{"compound": "AgNiTi₄", "space_group": "P4/mmm, No. 123", "method": "PET-OMat-S (machine-learned potential)", "elastic modulus C44 [GPa]": 74.25, "Hill-averaged Poisson ratio": 0.301, "polycrystalline longitudinal sound velocity [km/s]": 5.593, "isotropic aggregate VS [km/s]": 2.983, "θD from the mean sound velocity [K]": 393.6}
{"compound": "Mo₅AlMg₃NaO₂₀", "space_group": "P-1, No. 2", "method": "DFT-r2SCAN", "calculated direct gap Eg^dir [eV]": 4.09}
{"compound": "VCaNaF₆", "space_group": "P4₂nm, No. 102", "system": "XPS Ca 2p signal, reference: calcium, in space group 225", "method": "DFT-r2SCAN", "core-level binding energy shift due to initial-state effects [eV]": -2.99}
{"compound": "LaSeCl", "space_group": "F-43m", "method": "SevenNet-0+D3(BJ) (machine-learned potential)", "enthalpy of formation [eV/atom]": -2.29}
{"compound": "ZrPb₄Sb₃O₁₃", "space_group": "R3m, No. 160", "method": "DFT-r2SCAN", "electronic DOS at the Fermi energy [per eV per atom]": 0.13}
{"compound": "SrBiCuOSe2", "space_group": "P21/m", "system": "electrons", "method": "HSE06 + spin-orbit coupling", "thermopower at 300 K for a doping level of 1e+18 cm⁻³ [uV/K]": -547, "thermopower at 300 K for a doping level of 1e+19 cm⁻³ [uV/K]": -348, "thermopower at 300 K for a doping level of 1e+20 cm⁻³ [uV/K]": -154, "thermopower at 300 K for a doping level of 1e+21 cm⁻³ [uV/K]": -11}
{"compound": "CoNiMg₁₄O₁₆", "space_group": "Pmmm, No. 47", "system": "absolute temperature 300 K", "method": "r2SCAN+U", "frequency ω at which the normalized cumulative κL reaches 50% [cm⁻¹]": 94, "frequency ω at which the normalized cumulative κL reaches 90% [cm⁻¹]": 323}
{"compound": "Ag₂IBr", "space_group": "I-42d, No. 122", "method": "r2SCAN+rVV10", "Bader partial charge averaged over Ag sites [e]": 0.41, "Bader partial charge averaged over I sites [e]": -0.32, "Bader partial charge averaged over Br sites [e]": -0.50}
{"compound": "EuNaP₂S₆", "space_group": "P-1, No. 2", "method": "DFT-r2SCAN", "5d orbital population per Eu atom (occupied states)": 1.6, "4f orbital population per Eu atom (occupied states)": 6.5, "centroid of the occupied Eu 4f PDOS (EF = 0) [eV]": -0.84, "3p orbital population per P atom (occupied states)": 2.9, "3p orbital population per S atom (occupied states)": 4.6, "centroid of the occupied S 3p PDOS (EF = 0) [eV]": -2.09}
{"compound": "RhPtSb4", "space_group": "P21/c", "method": "DFT-r2SCAN", "main component Vzz of the EFG tensor at Rh [×10²¹ V/m²]": -2.26}
{"compound": "CdMg₃Te₄", "space_group": "P-43m, No. 215", "system": "under uniaxial strain of -0.5% in the [111] direction", "experiment": "CdMg3Te4 (alloy, F-43m): band gap 2.8 eV (film)", "method": "DFT-PBEsol", "calculated direct band gap [eV]": 1.787}
{"compound": "La2Cu2Ag", "space_group": "Cmmm", "method": "DFT-r2SCAN", "shortest Cu–Cu distance [Å]": 2.49, "closest Cu–Ag contact distance [Å]": 2.92, "closest La–Cu contact distance [Å]": 3.05}
{"compound": "CuMnSb₂", "space_group": "P-3m1, No. 164", "method": "DFT-r2SCAN", "total DOS at the Fermi energy calculated with SOC [per eV per atom]": 0.39}
{"compound": "trirutile VTa₂O₆", "system": "Lu_Ta center, on 1 of 8 sublattice sites", "method": "DFT-PBEsol", "remark": "not the ground state", "calculated ε(lowest unoccupied) − ε(highest occupied) [eV]": 0.000}
{"compound": "CoMnScP₂", "space_group": "I-4m2, No. 119", "method": "DFT-r2SCAN", "Sc 3d partial density of states at the Fermi level per eV per Sc atom": 0.51, "Mn 3d partial density of states at the Fermi level per eV per Mn atom": 0.93, "Co 3d partial density of states at the Fermi level per eV per Co atom": 0.45, "P 3p partial density of states at the Fermi level per eV per P atom": 0.098}
{"compound": "TmLaO₃", "space_group": "Pnma, No. 62", "system": "Tm_La center", "method": "r2SCAN with HSE06 band edges", "remark": "further charges may be stable", "zero-phonon line for hole capture in charge state -2 [eV]": 5.51, "Franck-Condon shift dFC for capture of a hole by a center of charge -2 [eV]": 0.74, "average phonon energy ⟨ħω⟩ for hole trapping at a defect of charge -2 [meV]": 49, "lower bound on the electron–phonon coupling strength (Huang–Rhys S) for hole capture at defect charge -2": 15.1, "emission maximum assuming radiative hole capture by a center of charge -2 [eV]": 4.77}
{"compound": "Fddd RuAl2(001) on P-3m1 BaMg2Sb2(0001)", "method": "r2SCAN+rVV10 with HSE06 band edges", "VBM of RuAl₂ relative to BaMg₂Sb₂ [eV]": 1.19, "CBM of RuAl₂ relative to BaMg₂Sb₂ [eV]": 0.62}
{"compound": "Ag7Zn2Ga2", "space_group": "Imm2", "method": "DFT-r2SCAN", "bulk modulus B0 [GPa]": 97}
{"compound": "Zr₂CaBaO₆", "space_group": "Imm2, No. 44", "system": "conduction electrons", "method": "HSE06 + spin-orbit coupling", "thermopower at 900 K for a doping level of 1e+18 cm⁻³ [uV/K]": -732, "thermopower at 900 K for a doping level of 1e+19 cm⁻³ [uV/K]": -534, "thermopower at 900 K for a doping level of 1e+20 cm⁻³ [uV/K]": -341, "thermopower at 900 K for a doping level of 1e+21 cm⁻³ [uV/K]": -172}
{"compound": "monolayer PbI2 on Ti(10-11)", "method": "r2SCAN+rVV10", "remark": "the sheet didn't stay whole", "work of adhesion W_adh for rigid separation [J/m2]": 3.175, "interface distance d [Å]": 2.11, "contact work function [eV]": 4.212, "change in E_vac after adding the 2D layer [eV]": 0.715}
{"compound": "In₃CuK₂Se₆", "space_group": "C2/c, No. 15", "method": "r2SCAN+rVV10", "energy above the convex hull [meV per atom]": 8, "cohesive energy Ec [eV/atom]": 3.42, "density ρ [g/cm^3]": 4.61}
{"compound": "NbTaMg₄N₆", "space_group": "Cm, No. 8", "method": "DFT-PBEsol", "lowest zone-center optical phonon frequency (negative if imaginary) [cm⁻¹]": 151.6, "orientationally averaged electronic relative permittivity εr,∞": 5.531, "directionally averaged long-wavelength refractive index": 2.352}
{"compound": "Cs₂Mg(SeO₄)₂·6H₂O", "space_group": "P2₁/c, No. 14", "method": "DFT-r2SCAN", "effective mass of holes in the b direction [mₑ]": 23, "mh* (13° from a*) [mₑ]": 29}
{"compound": "(310)-oriented AlZn₂O₂N surface", "space_group": "Cmc2₁, No. 36", "system": "terminated by ZnO over ZnAlON", "method": "DFT-r2SCAN", "γ_surf [J/m2]": 1.62}